Calculated properties

Formula & Space group & Case & Functional & Volume [Å³/atom] & lab value \\
\hline
Sr2AgNpO6 & C2/m & - & DFT (r2SCAN) & 15.1 & - \\
Y$_8$CoAu$_2$ & C2/m, monoclinic & - & DFT (PBEsol) & 25.2 & - \\
KBeVSe$_3$ & Cmcm, orthorhombic & - & DFT (r2SCAN) & 22.6 & - \\
strontium gallate & P2$_1$/c, monoclinic & - & DFT (PBE) & 14.9 & volume = 14.42 Å³/atom (diffraction) \\
La$_3$SiSb & Pnma, orthorhombic & - & r²SCAN+rVV10 & 32.4 & - \\
Na$_3$SiO$_3$(OH)·H$_2$O & P2$_1$/c, monoclinic & - & DFT (r2SCAN) & 10.4 & volume = 10.53 Å³/atom (diffraction) \\
NiPtSi$_2$ & Pmc2$_1$, orthorhombic & - & vdW-DF-C09 & 13.6 & - \\
ordered TiP$_{0.5}$Sb$_{0.5}$ & P6$_3$/mmc, hexagonal & under uniaxial strain of +2% in the [11$\bar{2}$0] direction & DFT (r2SCAN) & 18.2 & - \\
YScAl$_4$ & Pmma, orthorhombic & - & SevenNet-l3i5 (machine-learned potential) & 19.3 & - \\
FrNa$_2$I$_2$Br & Cm, monoclinic & - & DFT (r2SCAN) & 38.8 & - \\
MnAlB & C2/m, monoclinic & +1.2% biaxial strain parallel to (001) & DFT (r2SCAN) & 10.4 & - \\
TiNiPdAl & F$\bar{4}$3m, cubic & - & DFT (r2SCAN) & 13.8 & - \\
Ti$_3$Ge & Pm$\bar{3}$m, cubic & - & HISS & 15.8 & - \\
MgMoF6 & R-3 & - & r²SCAN+U & 13.3 & - \\
Bi$_2$Te$_{2.667}$Se$_{0.333}$ & R$\bar{3}$m, rhombohedral & random substitutional alloy & r²SCAN+rVV10 & 34.4 & - \\
PbTe$_2$ & Pnnm, orthorhombic & - & r²SCAN+rVV10 & 38.3 & - \\
Ca$_3$Cr$_2$Si$_3$O$_{12}$ & Ia$\bar{3}$d, cubic & - & BLYP & 11.4 & volume = 10.79 Å³/atom (diffraction) \\
Ho$_3$N$_2$Se & P6$_3$/mmc, hexagonal & - & DFT (r2SCAN) & 17.0 & - \\
Ba$_3$Cr$_2$S$_6$ & I4/mmm, tetragonal & - & optPBE-vdW & 25.5 & - \\
YOs$_2$Si$_2$ & I4/mmm, tetragonal & - & DFT (r2SCAN) & 16.7 & - \\
FeI$_3$Br$_4$ & Imm2, orthorhombic & - & r²SCAN+U+rVV10 & 39.9 & - \\
InAl3P2As2 & P-4m2 & - & DFT (PBEsol) & 22.8 & - \\
LaYNi$_2$P$_2$ & P$\bar{3}$m1, trigonal & - & DFT (r2SCAN) & 17.9 & - \\
LiYSiO4 & Pnma & - & DFT (r2SCAN) & 11.9 & - \\
CsLiCdO$_2$ & C2/m, monoclinic & - & hybrid DFT (HSE06) & 17.5 & - \\
palladium monotelluride & Fm$\bar{3}$m, cubic & - & PET-OMAD-S (machine-learned potential) & 21.0 & PdTe (P63/mmc): volume = 21.17 Å³/atom (diffraction) \\
ScNi2Si3 & I4/mmm & - & DFT (PBEsol) & 13.9 & - \\
Y$_3$Au$_2$In & P4/mmm, tetragonal & +2% biaxial strain parallel to (100) & WC & 23.5 & - \\
SrCdZn$_2$Si$_2$ & P$\bar{3}$m1, trigonal & - & BEEF-vdW & 21.3 & - \\
C$_{20}$H$_{18}$O$_8$ & P$\bar{1}$, triclinic & - & r²SCAN+rVV10 & 8.7 & volume = 9.55 Å³/atom (200 K, diffraction) \\
FeAlSb$_6$ & C2/m, monoclinic & - & r²SCAN+rVV10 & 26.0 & - \\
Hf$_4$Nb$_3$C$_7$ & C2/m, monoclinic & - & DFT (r2SCAN) & 11.9 & - \\